AgCuS (space group Pnma), (001) surface, ending in Cu over Ag, from the bulk band edges by DFT-r2SCAN → surface EA 4.08 eV
(100)-oriented MgAs2O5 surface (space group P-1) by DFT-r2SCAN → energy of adsorption of H2O (r²SCAN meta-GGA) -1.25 eV
intermetallic LaY5Al3 (space group P-62m) by DFT-r2SCAN → 3p orbital population per Al atom (occupied states) 2.5, mean energy of the filled aluminum 3p states measured from the Fermi level -1.47 eV
palladium sulfide (Pd4S) (space group P-421c) by DFT-r2SCAN → Δ_SC 0.015 meV, London length λ_L 86 nm, coherence length ξ 2900 nm, electronic heat capacity coefficient renormalised by electron-phonon coupling 7.7 mJ/(K² mol of formula units), total DOS at the Fermi level (both spins) 0.48 per eV per atom, Drude plasma frequency 2.7 eV
Sc2ZrRu3 (space group P-3m1) by DFT-r2SCAN → density of states at the Fermi level 0.52 per eV per atom
SrTaO2N (space group Cc) by DFT-r2SCAN (remark: signs depend on the cell's orientation) → Pockels coefficient r23 16.3 pm/V, Pockels coefficient r42 15.9 pm/V, Pockels coefficient r62 -12.7 pm/V, Pockels coefficient r53 -12.3 pm/V
titanium cobalt aluminum boride (Ti2Co5AlB2) (space group P4/mbm) by DFT-r2SCAN → density of states at the Fermi level 0.41 per eV per atom
L12 TaAl3 by EAM (force field) → atomic volume 16.5 A^3/atom; vs experiment: TaAl3 (I4/mmm): volume = 15.75 Å³/atom (293 K, diffraction)
intermetallic Y3Au2 (space group P4/mbm) by PBEsol + SOC → ħω_p,a 1.3 eV, plasma frequency ω_p along c 2.1 eV
copper vanadium oxide (Cu3V2O8) (space group P21/c) by DFT-r2SCAN → percent change in lattice parameter a per 1% change in volume 0.02, percent change in lattice parameter b per 1% change in volume 0.06, percentage lattice strain Δc/c at 1% volume dilatation 0.77
barium scandium molybdenum oxide (Ba2ScMoO6) (space group I4/mmm) by DFT-HSE06 → calculated E_g^dir 1.15 eV
silver lead zirconium fluoride (Ag2PbZrF8) (space group Pmmm) by DFT-r2SCAN → effective hole mass parallel to b 7.6 m0